{"compound": "zinc blende CoN", "system": "(110)-plane biaxial strain: +2%, cell clamped out of plane", "method": "PBEsol+DMFT", "electronic heat capacity coefficient γ [mJ/(mol K²)]": 5.736}
{"compound": "Fe3B4", "space_group": "Immm", "system": "(0 1 0) slab, 4.4 Å thick layer", "method": "PBEsol+DMFT", "electronic heat capacity coefficient γ [mJ/(mol K²)]": 78.05}
{"compound": "FeCoSi", "space_group": "P-62m", "system": "(10-10) slab, 10.1 Å thick layer", "method": "PBEsol+DMFT", "electronic heat capacity coefficient γ [mJ/(mol K²)]": 52.71}
{"compound": "Hf3Fe", "space_group": "Cmcm", "method": "PBEsol+DMFT", "electronic heat capacity coefficient γ [mJ/(mol K²)]": 10.200}
{"compound": "TiPtS2Se2", "space_group": "P3m1", "system": "-3% axial strain in the [1-100] direction", "method": "PBEsol+DMFT", "electronic heat capacity coefficient γ [mJ/(mol K²)]": 0.684}
{"compound": "PtNi2Si3", "space_group": "P4/mmm", "method": "PBEsol+DMFT", "electronic heat capacity coefficient γ [mJ/(mol K²)]": 3.900}
{"compound": "RuB2", "space_group": "Pmmn", "method": "PBEsol+DMFT", "electronic heat capacity coefficient γ [mJ/(mol K²)]": 1.482, "expt.": "Sommerfeld coefficient = 1.65 mJ/(mol K²) (from 0.085 to 3 K, from the heat capacity, on a polycrystal)"}
{"compound": "TiVGe", "space_group": "P4/nmm", "method": "PBEsol+DMFT", "electronic heat capacity coefficient γ [mJ/(mol K²)]": 5.412}
{"compound": "Co5Ir2", "space_group": "C2/m", "method": "PBEsol+DMFT", "electronic heat capacity coefficient γ [mJ/(mol K²)]": 46.872}
{"compound": "Ta2Nb7", "space_group": "C2/m", "method": "PBEsol+DMFT", "electronic heat capacity coefficient γ [mJ/(mol K²)]": 33.633}
{"compound": "Ta6PdPt", "space_group": "Pm-3", "system": "+1.6% strain along the [111] axis, no transverse cell relaxation", "method": "PBEsol+DMFT", "electronic heat capacity coefficient γ [mJ/(mol K²)]": 16.808}
{"compound": "AlNb2B6", "space_group": "P6/mmm", "method": "PBEsol+DMFT", "electronic heat capacity coefficient γ [mJ/(mol K²)]": 5.355}
{"compound": "Nb5Re", "space_group": "P4/mmm", "method": "PBEsol+DMFT", "electronic heat capacity coefficient γ [mJ/(mol K²)]": 14.766}
{"compound": "ScTiCu4Al2", "space_group": "I41/amd", "system": "(110) surface, 4.3 Å film", "method": "PBEsol+DMFT", "electronic heat capacity coefficient γ [mJ/(mol K²)]": 27.112}
{"compound": "Mo3MnSn2C2", "space_group": "P3m1", "method": "PBEsol+DMFT", "electronic heat capacity coefficient γ [mJ/(mol K²)]": 19.440}
{"compound": "TiPd7", "space_group": "P-6m2", "method": "PBEsol+DMFT", "electronic heat capacity coefficient γ [mJ/(mol K²)]": 9.992}